DFT results

Calculations on TiRhCuZn [I-4m2] with r2SCAN yield an atomic volume of 13.5 Å^3/atom. Calculations on Ni2ZrSn [Fm-3m] with optB86b-vdW yield an atomic volume of 15.4 Å^3/atom. As measured, it has a volume of 15.45 Å³/atom (diffraction).